Calculated properties

InAl7N8 [Cm], (001) surface, ending in Al2N over N, from the bulk band edges; HSE06; surface ionization energy: 6.75 eV
triclinic Cr1 O6 Zr2 (100) surface [#2]; r2SCAN+U+rVV10; surface ionization energy: 6.85 eV
alpha-Fe2O3 [R-3c], (0001) surface, ending in Fe over 3 O, from the bulk band edges; r2SCAN+U; surface ionization energy: 5.38 eV; vs expt.: Fe2O3 (hematite (alpha, corundum type), R-3c): surface ionisation energy 6.6 eV (film, photoelectron spectroscopy)
monoclinic Ca4 Ga1 Nb1 O8 (10-2) surface [#14], Ca termination above O, from the bulk band edges; r2SCAN; surface ionization energy: 3.93 eV
monoclinic Ce1 Cs1 F5 (001) surface [#14], CsF termination above Cs, from the bulk band edges; r2SCAN; surface ionization energy: 8.44 eV
orthorhombic Cs2 Mn1 Sn1 Te4 (010) surface [#70], 2 Te termination above Cs2MnSn, from the bulk band edges; HSE06; surface ionization energy: 5.43 eV
beta-GaAlO3 (20-1) surface, Ga termination above O, from the bulk band edges; HSE06; surface ionization energy: 9.02 eV
pyrite FeS2 [Pa-3], (100) surface, ending in S over Fe, from the bulk band edges; HSE06; surface ionization energy: 6.26 eV
rhombohedral F8 S1 Si1 (11-20) surface [#160]; r2SCAN+rVV10; surface ionization energy: 8.95 eV
chalcopyrite-type ZGP (001) surface, half a plane of P termination above ZnGe, from the bulk band edges; HSE06; surface ionization energy: 5.81 eV
tetragonal K2PtBr4 (potassium tetrabromoplatinate) [#123], (100) surface plane, half a plane of K termination above 2 Br, from the bulk band edges; HSE06; surface ionization energy: 5.21 eV
beta-hafnium molybdate (11-1) surface [#15], 2 O termination above O, from the bulk band edges; HSE06; surface ionization energy: 9.41 eV
monoclinic Al4 Ni3 O9 (100) surface [#12]; r2SCAN; surface ionization energy: 5.12 eV
monoclinic NiP2O6 (nickel(II) metaphosphate) [#15], (110) surface plane, Ni termination above half a plane of Ni and O, from the bulk band edges; HSE06; surface ionization energy: 8.24 eV
rhombohedral GaTe (gallium(II) telluride) [#166], two-dimensional (2D) nanosheet, thickness of 3 layers; GAM; surface ionization energy: 4.65 eV; vs expt.: GaTe (C2/m): surface ionisation energy 4.95 eV
monoclinic Mo1 O7 Pt2 (100) surface [#5]; r2SCAN; surface ionization energy: 7.07 eV